Computed values

compound; symmetry; case; functional; remark; result; expt.
Cs2HgSnTe4; I-42m; -; HSE06 hybrid DFT; -; theoretical least direct gap 1.82 eV; -
α-trimagnesium dibismuthide; P-3m1; -; PET-OMAD-S (machine-learned potential); -; lowest optical phonon at the zone centre (negative if imaginary) 55.14 cm⁻¹; -
zincblende gallium monoarsenide; -; +1.2% uniaxial strain parallel to [110]; HSE06@PBE; -; theoretical band gap 1.14 eV; unstrained GaAs (zincblende, F-43m): band gap 1.42 eV (298 K)
Mg5ZnBi3Sb (magnesium zinc bismuth antimonide); P3m1; -; HSE06+D3; -; net moment 0.00 μB/atom; -
Cs3W2Cl9 (cesium tungsten chloride); P-3m1; -; r2SCAN+U+rVV10; -; density 4.51 g/cm³; -
Ruddlesden-Popper Sr2CoO4; -; -; r2SCAN meta-GGA; -; energy of formation -2.29 eV/atom; -
intermetallic CoBeAl; P4/nmm; -; r2SCAN meta-GGA; -; "largest atomic moment 0.47 μB; magnetisation 0.00 T; size of the spin polarisation at Fermi level 0.0 %; lead of parallel spins over the best other order -3 meV per magnetic atom"; -
intermetallic Ir2Cu3Au3Be4; P4/mmm; -; r2SCAN meta-GGA; -; "density 13.50 g/cm³; cohesive energy 4.57 eV/atom; states at Fermi level 0.19 per eV per atom"; -
intermetallic LaPtCu; P-62m; -; r2SCAN meta-GGA; -; "density 10.51 g/cm³; energy above competing phases 78 meV/atom; cohesive energy 5.27 eV/atom; states at Fermi level 0.44 per eV per atom"; -
intermetallic La2InSn2; Immm; -; r2SCAN meta-GGA; -; volume 30.3 Å³/atom; -
chalcopyrite lithium indium ditelluride; I-42d; -; r2SCAN+rVV10; -; "density 4.79 g/cm³; energy above competing phases -46 meV/atom; cohesive energy 3.07 eV/atom"; density 4.87 g/cm³ (tetragonal)
intermetallic Ti2CoNi; Fm-3m; -; r2SCAN meta-GGA; -; bulk modulus 160 GPa; -
LaScSi (lanthanum scandium silicide); I4/mmm; -; PET-OMAD-S (machine-learned potential); -; energy of formation -0.61 eV/atom; -
YBr4O(ClO2); P-1; -; r2SCAN+rVV10; -; volume 22.9 Å³/atom; -
TiAl3-type NbGa3; -; -; r2SCAN meta-GGA; -; resistivity times mean free path, ρλ (along c) 40.58 10⁻¹⁶ Ω m²; -
GaSe:Mg (N_Mg = 10^16.5 cm⁻³, T_growth = 900 °C, anion share = 1); -; -; VASP (PBEsol with hybrid band edges); in holes, at the solubility limit; log10 of the doping limit per cm³ 15.48; -
CuRhS2 (copper rhodium sulfide); P3m1; -; r2SCAN meta-GGA; -; net moment 0.00 μB/atom; -
K3AuS2; R-3c; -; r2SCAN+rVV10; -; energy of formation -1.11 eV/atom; -
ordered PtS0.4Se1.6; P-3m1; antimony substitutional on selenium (site 2 of 4), 12.5% Sb-doped; SCAN; -; density of states within about 0.4 eV of the Fermi level 0.222 states/eV per atom; -
LiTl2IrCl6 (lithium thallium iridium chloride); P-3m1; -; r2SCAN+rVV10; -; energy of formation -1.25 eV/atom; -
SrCaZr2O6 (strontium calcium zirconium oxide); P21/m; -; r2SCAN meta-GGA; -; energy of formation -3.58 eV/atom; -
KAg2P (potassium silver phosphide); P4/nmm; -; HSE06, on the structure from r2SCAN+rVV10; -; electronic permittivity in HSE06 7.49; -
FeScTa2O8 (iron scandium tantalum oxide); P2/m; -; HSE06 hybrid DFT; -; "narrowing of the HSE06 gap on aligning the spins 0.10 eV; HSE06 gap with parallel spins 3.33 eV"; -
intermetallic Be5Co; F-43m; -; DFT (PBEsol); -; volume 7.9 Å³/atom; -
CsLiMnO3; Cmcm; -; r2SCAN+U; -; density 4.75 g/cm³; -
Ta4FeP (tantalum iron phosphide); P4/mcc; -; r2SCAN meta-GGA; -; volume 15.6 Å³/atom; -
Li4BaN2 (lithium barium nitride); I41/amd; +1% (110) biaxial strain, out-of-plane dimension fixed; DFT (PBEsol); -; theoretical smallest direct gap 0.985 eV; -
NaSbN2; R-3m; -; SCAN; -; volume 12.4 Å³/atom; -
Zr2InC MAX phase; -; -; r2SCAN meta-GGA; -; "width of the hyperbolic range of photon energy 0.00 eV; chroma C* 5; lightness L* 76; redness a* -3; yellowness b* 4; least plasma energy over polarisations 1.79 eV"; -
intermetallic Al2Mo; I4/mcm; keeping the Al2Cu lattice; DFT-LDA; -; density of states within about 0.4 eV of the Fermi level 0.630 states/eV per atom; -
sphalerite (zinc monosulfide); -; ε_biax = -3% in the (001) plane; Stillinger-Weber (force field); -; volume 19.4 Å³/atom; unstrained ZnS (F-43m): volume 19.09 Å³/atom (diffraction)
nickeline (nickel monoarsenide); P63/mmc; -1.5% uniaxial strain parallel to [0001]; optB88-vdW; -; "density of states within about 0.2 eV of the Fermi level 0.629 states/eV per atom; mean Fermi velocity 5.372 10⁵ m/s; energy relative to the unstrained cell 1.776 meV/atom; uniaxial stress, positive in tension -2.361 GPa"; -